Computed values

r2SCAN with spin–orbit coupling gives Na3Cd2RuO6 (C2/m) a magnetic anisotropy constant K of 0.28 MJ/m³ and a magneto-crystalline anisotropy energy E_MCA of 0.26 meV per magnetic atom.
r2SCAN+rVV10 gives a film of tetragonal Pt3Ge(101) on TiO2(101) (P42/mnm) (remark: this method failed a lab check: work of separation) a work of separation W_sep of 1.33 J m-2.
HSE06 predicts that the (010) face of In3Al2N2P3 (Imm2) (film 7.7 angstroms in thickness) has a theoretical smallest valence-to-conduction band gap at the same k-point of 1.109 eV.
r2SCAN predicts that Cu2InGaSe4 (I-42m) has a modulus of the indium nuclear quadrupole coupling e²Qq/h of 46.6 MHz, a highest In NQR frequency of 7.77 MHz, an electric field gradient V_zz at Ga of -0.62 ×10²¹ V/m², an asymmetry parameter of the electric field gradient at Ga of 0.00, a modulus of the gallium nuclear quadrupole coupling e²Qq/h of 2.57 MHz and a highest Ga NQR frequency of 1.29 MHz.
r2SCAN gives Hf6CuP2 (P-62m) an ε_2 at 3 eV excluding the intraband (Drude) term of 14 and an ε_2 at 5 eV excluding the intraband (Drude) term of 13.
r2SCAN gives SrMn2As2 (P-3m1) (remark: not the ground state; doubtful: it relaxed to a cell whose proportions differ from the given one's by over 8%) a density of electronic states g(E) within roughly 0.2 eV on either side of the Fermi level of 0.222 states/eV per atom, a spin polarization near E_F of -48.70 % and a maximum atom-resolved spin moment of 4.486 Bohr magnetons. When SrMn2As2 (trigonal CaAl2Si2-type, P-3m1) is measured, the ordered moment is 3.6 μB (for Mn, neutron diffraction).
r2SCAN predicts that Sc2ZrCuO (P4/mmm) has an optical absorption per unit volume of a small spherical particle in water between 400 and 700 nm of 18 μm²/μm³ and an optical absorption per unit volume of a small spherical particle in water between 700 and 1350 nm of 5.7 μm²/μm³.
r2SCAN gives BaSr5O6 (C2/m) (temperature: 300 K) a median mean free path Λ of thermal energy carriers of 56 nm, a median group speed of heat-conducting phonon modes of 3.0 km/s and a median heat-carrier lifetime of 16 ps.
r2SCAN+rVV10, from the optical spectrum gives Ti4GaC2 (Cmcm) an intraband plasma frequency of 3.40 eV.
HSE06 predicts that Sr2YbSbO6 (P21/c) has an ε_∞ of 3.61, an optical index n of 1.90, a Δn of 0.009, an electronic zero-frequency reflectivity R(0) of 0.096 and an α_e of 15.3 Å³ per formula unit.
r2SCAN+D3 predicts that fluorite-type AuGa2 has a bulk modulus B of 96 GPa.
LDA predicts that Au3Cu5Sn8 (P-3m1) has a density of electronic states g(E) within roughly 0.4 eV on either side of the Fermi level of 0.349 states/eV per atom.
r2SCAN with HSE06 band edges gives a Ca2N contact to Ge(111) (remark: this method failed its lab check) a Schottky barrier height for electrons of 0.57 eV and a Schottky barrier height for holes of 0.09 eV.
r2SCAN gives PtPbF6 (R-3) (lattice parameters set to PdPbF6 values) a lowest ω_opt(Γ) (< 0 if imaginary) of 80.66 cm⁻¹, an average electronic part of the relative permittivity of 3.082 and a polarization-averaged long-wavelength refractive index of 1.756.
HSE06 predicts that BaTbIO6 (P312) (remark: 4f levels left out) has a theoretical band gap of 4.07 eV.
r2SCAN predicts that Sr3Mg3Sn8 (Immm) has a width of the hyperbolic frequency range of 0.00 eV and a mean ε2 over 800–2500 nm (interband only, no Drude term) of 37.
r2SCAN gives dolomite-type BaTi(BO3)2 (R-3) a vib. free energy (50 K) of 94 meV/atom, a vib. free energy (100 K) of 92 meV/atom, a vib. free energy (200 K) of 83 meV/atom, a vib. free energy (298 K) of 68 meV/atom, a vib. free energy (600 K) of -11 meV/atom and a vib. free energy (1000 K) of -165 meV/atom.
evGW0@r2SCAN predicts that Mg5PbSSe5 (R3) has a theoretical band gap of 3.06 eV.
PBEsol with spin–orbit coupling gives NiAs-type nickel bismuthide (P63/mmc) an Eliashberg coupling constant λ of 0.36, a partial λ of the lowest three phonon branches relative to λ_tot of 35 %, a superconducting transition temperature of 0.00 K, a superconducting critical temperature T_c (anisotropic calculation) of 0.14 K, a Sommerfeld constant γ including the electron-phonon factor (1 + λ) of 4.6 mJ/(K² mol of formula units) and a density of states at the Fermi level for both spins of 0.71 per eV per atom. When NiBi (P63/mmc) is measured, the superconducting temperature is 4.25 K (B8_1).
HSE06+D3 predicts that Na2PdS2 (Cmc21) has a cell volume per atom of 18.6 Å³/atom.
r2SCAN+U gives Na2Li3FeO4 (Pnnm) a theoretical band gap of 3.19 eV.
r2SCAN gives CaPdF5 (C2/c) a ΔE_f of -2.64 eV/atom.
PET-OMat-S (machine-learned potential) predicts that Co5Ru4 (I4/mmm) has a ΔE_f of 0.16 eV/atom.
r2SCAN+rVV10 gives C7H9Cl2GaN (C2/m) a c-axis hole effective mass of 1.8 mₑ and a hole mass along the b-axis of 7.4 mₑ.